r2SCAN+rVV10 predicts that monoclinic K1 Nb1 Se2 [P21/m] has a net moment of 0.00 μB/atom.

DFT (r2SCAN) gives monoclinic Al3 Co1 Y3 [C2/m] an elastic constant (C11) of 126 GPa, an elastic constant (C12) of 49.7 GPa, an elastic constant (C13) of 34.4 GPa, an elastic constant (C22) of 80.9 GPa, an elastic constant (C23) of 57.9 GPa and an elastic constant (C33) of 134 GPa.

DFT (r2SCAN) predicts that rhombohedral Ni2 Si1 Sr1 [R-3m] has an elastic constant (C11) of 198 GPa, an elastic constant (C12) of 75.9 GPa, an elastic constant (C13) of 30.6 GPa, an elastic constant (C33) of 134 GPa, an elastic constant (C44) of 18.0 GPa and an elastic constant (C14) of 1.0 GPa.

DFT (r2SCAN) predicts that hexagonal In1 Mg1 Sm1 [P-62m] has a field gradient Vzz (Mg) of -0.27 ×10²¹ V/m², a field gradient's asymmetry (Mg) of 0.83, a quadrupole coupling size (Mg) of 1.28 MHz and a highest NQR line (Mg) of 0.348 MHz.

DFT (r2SCAN) predicts that HgBeS2 [I-42d] (at 300 K) has a median free path (heat carriers) of 23 nm, a median speed (heat carriers) of 2.0 km/s and a median lifetime (heat carriers) of 14 ps.

RPA+ on HSE06's orbitals gives H diffusing interstitially in Al2 O3 (corundum, q=-1) (remark: this method missed its lab check) a migration barrier (in all three dimensions) of 1.49 eV.

a learned potential gives a-(SiO2)0.758(La2O3)0.143(Al2O3)0.099 a density of 3.303 g/cm³, a number density of 67.803 atoms/nm³ and a mean coordination of the cations of 4.684.

r2SCAN+SOC gives BiP5 [P21/m] (remark: The undoped crystal's own electrons and holes change the coefficient by 10 μV/K or more up to 10²⁰ per cm³ at 300 K, up to 10²⁰ at 600 K and up to 10²⁰ at 900 K, and the second set's often at heavier doping and lower temperature too. Those values, of which some even have their sign reversed, hang on the overlap, and on giving electrons and holes the same relaxation time. r2SCAN can close a real gap. HSE06 gives these bands no gap) a undoped Seebeck coefficient with scattering by density of states (300 K) of 10 μV/K, a undoped Seebeck coefficient with scattering by density of states (600 K) of 33 μV/K and a undoped Seebeck coefficient with scattering by density of states (900 K) of 47 μV/K.

BLYP gives tetragonal O1 Pb1 Sn1 Sr2 [P4/mmm] a volume of 28.7 Å³/atom.

DFT (r2SCAN) gives SrMg22Ga6 [Fm-3m] an electrons per atom (filled shells, Ga 4s) of 1.7, a band centre from the Fermi level (filled shells, Ga 4s) of -6.53 eV, an electrons per atom (filled shells, Ga 4p) of 4.0 and a band centre from the Fermi level (filled shells, Ga 4p) of -2.35 eV.

hybrid DFT (HSE06) gives the B-Hf pair (BSi–HfSi) in beta-Si3N4 a transition level above valence band (0/-1) of 0.90 eV and a transition level below conduction band (0/-1) of 4.87 eV.

DFT (r2SCAN) predicts that (NH4)2In2B2P4O16(OH)2 [P-1] has a hole mass (at 16° from a) of 4.3 m_e, a hole mass (at 12° from [01−1]) of 5.1 m_e and a hole mass (at 12° from [011]) of 43 m_e.

r2SCAN+rVV10 gives monoclinic Br1 K4 Sb1 [C2/c] an electrons per atom (filled shells, K 3p) of 6.0, a band centre from the valence band top (filled shells, K 3p) of -14.89 eV, an electrons per atom (filled shells, Sb 5s) of 1.8, a band centre from the valence band top (filled shells, Sb 5s) of -7.30 eV, an electrons per atom (filled shells, Sb 5p) of 4.7 and a band centre from the valence band top (filled shells, Sb 5p) of -0.37 eV.

DFT (r2SCAN) predicts that neutral O in an interstitial position (O_i) in monoclinic Al4 Ca1 Mg8 [C2/m] (26-site supercell, all Δμ = 0 relative to the elemental phases) has a defect formation energy of -5.08 eV.

OFR2 predicts that skutterudite CoAs3 has a volume of 17.0 Å³/atom. In the lab, it shows a volume of 17.26 Å³/atom (diffraction).

r2SCAN+rVV10 predicts that orthorhombic Ba5 O2 Sb2 (110) [Ima2] has a surface energy of 0.61 J/m2.

DFT (r2SCAN) gives hexagonal Au1 N2 Sc3 [P63/mmc] a width of hyperbolic range of 0.00 eV and a mean interband ε2 from 800 to 2500 nm of 24.

DFT (r2SCAN) gives orthorhombic Fe1 P1 S1 [Pmn21] a states at the Fermi level of 0.12 per eV per atom.

DFT (r2SCAN) gives hexagonal Cr1 Ru3 [P63/mmc] (nonmagnetic calculation) a bulk modulus of 321 GPa.

DFT (r2SCAN) predicts that LaYRh2Ge4 [Immm] has a field gradient Vzz (La) of 7.34 ×10²¹ V/m², a field gradient's asymmetry (La) of 0.92, a quadrupole coupling size (La) of 36.6 MHz, a highest NQR line (La) of 7.11 MHz, a field gradient Vzz (Y) of -2.45 ×10²¹ V/m² and a field gradient's asymmetry (Y) of 0.16.

DFT (r2SCAN) predicts that orthorhombic In1 Mg2 N4 P1 [Pmn21] has a powder d of 2.27 pm/V, a largest d with pump and harmonic polarised alike of 3.36 pm/V and a Miller ratio of 0.045 pm/V.

DFT (r2SCAN) predicts that orthorhombic ordered Ga0.25Al0.75P0.75Sb0.25 [Pmm2] has a calculated smallest direct gap of 1.185 eV.

PET-OMAD-S (machine-learned potential) gives rhombohedral Al1 In3 N7 Sc3 [R3m] a lowest optical phonon at the zone centre (negative if imaginary) of 67.21 cm⁻¹, a mean lattice thermal conductivity at 300 K of 6.177 W/(m K), a lattice thermal conductivity across the c axis at 300 K of 6.446 W/(m K), a lattice thermal conductivity along the c axis at 300 K of 5.639 W/(m K) and a mean lattice thermal conductivity at 300 K with a single isotope of each element of 6.180 W/(m K).

r2SCAN+rVV10 with HSE06 band edges gives copper germanium selenide (010) contacted by Pd3Sn(110) (remark: this method failed a lab check: a barrier's change between two metals on one substrate) an electron barrier of -0.03 eV and a hole barrier of 0.51 eV.